First-principles data

| formula | symmetry | case | method | mean atomic volume [Å³ per atom] | experiment |
|---|---|---|---|---|---|
| CoSc2 | #139 | - | r2SCAN | 19.1 | CoSc2 (I4/mcm): volume = 19.04 Å³/atom (diffraction) |
| ZnHg2CdTe4 | #115 | -2% (110) biaxial strain | HSE06 | 33.1 | - |
| W4Ti | #87 | - | PBEsol | 15.6 | - |
| PdMgLa2O6 | #14 | - | r2SCAN | 12.3 | - |
| Li2UZrO6 | R3 | - | r2SCAN | 11.8 | - |
| zirconium(II) fluoride | #160 | - | rVV10 | 14.1 | - |
| Bi2SnCd | #225 | - | r2SCAN | 28.7 | - |
| bismuth oxytelluride | #139 | - | PBEsol | 19.9 | - |
| C3H6O | P21/c | at 1.5 GPa | rVV10 | 7.4 | C3H6O (P21/c) at ambient pressure: volume = 8.06 Å³/atom (293 K, diffraction) |
| NbCrLi4O6 | #5 | - | r²SCAN+U | 9.1 | - |
| MnCo2Ge | #225 | - | r²SCAN+rVV10 | 11.4 | - |
| Ti3LiO6 | #8 | - | r²SCAN+U | 10.4 | - |
| SnY5Te5 | #12 | - | r²SCAN+rVV10 | 31.6 | - |
| Sr4LiB3N6 | #229 | - | r2SCAN | 14.7 | volume = 14.80 Å³/atom (diffraction) |
| Ba8Cu3Ag3Zn2 | P1 | - | PBEsol | 32.9 | - |
| AlTi2C MAX phase | #194 | - | r2SCAN | 13.9 | - |
| TaTiGe | #189 | - | r2SCAN | 16.3 | - |
| Al2Sc5LuLa8O24 | #2 | - | r2SCAN | 12.9 | - |
| Cu2Pd9Ni | #123 | - | r2SCAN | 14.1 | - |
| C12H16Br2CuN8 | #15 | - | r²SCAN+rVV10 | 10.4 | - |
| cuprite (red copper oxide) | - | - | vdW-DF3-opt1 | 12.7 | volume = 12.96 Å³/atom (diffraction) |
| TiCd2Se2S2 | #42 | - | LAK | 28.8 | - |
| TiNb15 | Pm-3m | - | PBEsol | 17.4 | - |
| Al4Ga3InLa2 | #38 | - | rMS-RPBEl | 21.5 | - |